Lattice constant a: calculated and measured

Na6CoSe4 (P63mc)
- calculated, r2SCAN: 9.257 Å
- expt.: 9.306 Å (Na6ZnO4 type)

Heusler Pd2TiSn (Fm-3m)
- calculated, PBEsol: 6.378 Å
- calculated, PBE: 6.469 Å
- calculated, RPBE: 6.522 Å
- calculated, LDA: 6.321 Å
- calculated, r2SCAN: 6.418 Å
- expt.: 6.335 Å (cubic MnCu2Al-type full Heusler, 300 K, powder XRD)

PrIr2Ge2 (P4/nmm)
- calculated, PBEsol: 4.22 Å
- expt.: 4.235 Å (CaBe2Ge2 type)

TbPdIn (P-62m)
- calculated, PBEsol: 7.604 Å
- expt.: 7.647 Å (Fe2P type)